First-principles data

r2SCAN + SOC gives Ag3AsO4 (C2/c) a spin splitting ΔE_VB of 0.00 meV, a spin-splitting coefficient α_VB of 0.00 eV Å, a conduction band spin-splitting energy of 0.00 meV and a CB spin-splitting coefficient α of 0.00 eV Å.

DFT-r2SCAN gives SrAl2H2 (strontium aluminum hydride) (P-3m1) (remark: metallic, and in good metals electrons carry most of the heat) a Pugh ratio (K/G) of 1.14, a longitudinal wave speed c_L of 5.89 km/s, a S-wave velocity V_S of 3.75 km/s, an average sound speed v_avg of 4.12 km/s, a Debye temperature T_D of 478 K and a minimum phonon thermal conductivity of 1.1 W m⁻¹ K⁻¹.

DFT-HSE06 predicts that W replacing Nb (W_Nb) in MgNb2O6 (magnesium niobium oxide) (Pbcn) (remark: further charges may be stable) has a (0/+) charge transition level above the VBM of 3.86 eV, a (0/+) charge transition level below the CBM of 1.45 eV, a (-/0) charge transition level above the VBM of 4.57 eV, a (-/0) charge transition level below the CBM of 0.74 eV, a (3-/-) charge transition level above the VBM of 4.80 eV and a (3-/-) charge transition level below the CBM of 0.51 eV.

DFT-r2SCAN gives TlIn11P12F72 (P-3m1) a crystal density of 3.70 g cm⁻³, an energy relative to competing phases of 31 meV/atom and a cohesive energy E_c of 4.01 eV/atom.

r2SCAN+rVV10 predicts that InBa2AsTe5 (Cmc21) has a hole effective mass along the c axis of 0.38 mₑ and an a-axis hole effective mass of 0.42 mₑ.

r2SCAN+rVV10 predicts that Cs3Y2BiTe6 (cesium yttrium bismuth telluride) (C2/m) has a formation energy from the elements of -1.4 eV/atom.

DFT-r2SCAN predicts that Pt8Ag intermetallic (P-31m) has a Fermi-level DOS including spin-orbit effects of 1.33 per eV per atom.

optB88-vdW gives CaY2Au3 intermetallic (P4/mmm) (remark: doubtful: it includes the strain energy of another functional's geometry) a formation energy from the elements of -0.9 eV/atom.

DFT-HSE06 gives FrGaO2 (francium gallium oxide) (Ima2) a computed smallest direct band-gap energy E_g,dir of 4.51 eV, a computed band gap including spin-orbit coupling of 4.46 eV and a computed smallest direct gap including spin–orbit coupling (SOC) of 4.46 eV.

DFT-r2SCAN gives FeLa6Ge2S14 (P3) (300 K) a 100 × F_cubic/F_harmonic at classical thermal displacements of 17, a four-phonon percentage of the total scattering rate of heat-carrying phonons of 18 and a 100 × κ_C/(κ_P + κ_C) of 34.

DFT-r2SCAN gives ScCo4Ru intermetallic (F-43m) a formation energy from the elements of -0.1 eV/atom.

WC predicts that CaPdO3 (P63mc) has a computed bandgap of 1.6 eV.

DFT-r2SCAN gives Al2SSe2 (Cc) (on the lattice of Ga2SSe2) a frequency of the lowest Γ-point optical mode (negative values denote imaginary frequencies) of 73.97 cm^-1, a relative permittivity ε_r (electronic contribution, averaged over directions) of 4.991 and a mean long-wavelength refractive index of 2.234.

DFT-HSE06 predicts that ZrSe2 (zirconium selenide) (P21/m) has a computed smallest direct band-gap energy E_g,dir of 1.62 eV and a computed band gap including spin-orbit coupling of 1.27 eV. Measurements on ZrSe2 (P-3m1) find a smallest direct gap of 1.61 eV and a band gap of 1.18 eV.

DFT-r2SCAN predicts that VMoCo6 intermetallic (P-6m2) has a magnetic moment per atom of 0.4 Bohr magnetons per atom.

DFT-r2SCAN gives Ag2Sr2AsPO8 (Amm2) (-1% strain applied along the [010] axis) a frequency of the lowest Γ-point optical mode (negative values denote imaginary frequencies) of 33.29 cm^-1, a relative permittivity ε_r (electronic contribution, averaged over directions) of 3.303 and a mean long-wavelength refractive index of 1.817.

DFT-r2SCAN gives TlCoMnS3 (P21/m) a ΔE_hull of 56 meV/atom, a cohesive energy E_c of 3.79 eV/atom, a crystal density of 5.14 g cm⁻³ and a formation energy per atom including spin-orbit coupling of -0.616 eV/atom.

r2SCAN+rVV10 with HSE06 band edges predicts that an As vacancy (V_As) in In3AlAs4 (indium aluminum arsenide) (P-43m) (remark: further charges may be stable) has an emission linewidth at 300 K for hole capture by the -1 charge state of 0.33 eV.

r2SCAN + SOC gives ZnMgSi2As4 (I-4) an electrical conductivity per relaxation time σ/τ of the undoped material at 900 K of 0.00089 ×10¹⁸ per Ω m s.

DFT-r2SCAN predicts that Ti2CuZn intermetallic (P4/mmm) has a μ_0M of 0.37 T and a spin polarization P at the Fermi energy of 0.0 %.

r2SCAN+rVV10 gives I41/amd LuPO4(100) on P63/mmc WSe2(0001) an interface separation energy of 0.362 J m⁻², a shortest film–substrate distance of 3.06 angstrom and an interfacial dipole of 0.192 eV.

DFT-r2SCAN gives Na4ScPu3S8 (sodium scandium plutonium sulfide) (R-3m) a CBM effective mass of 7.40 mₑ.

r2SCAN+rVV10 and r2SCAN predicts that CsGaBr4 (Pnma) has a strongest IR peak position of 265 cm^-1, a maximum IR mode intensity of 126 km/mol, a total IR intensity of 452 km/mol and a highest polar LO phonon frequency of 301 cm^-1.

DFT-r2SCAN predicts that elpasolite AlLiNa2H6 has an incompressibility of 37 GPa.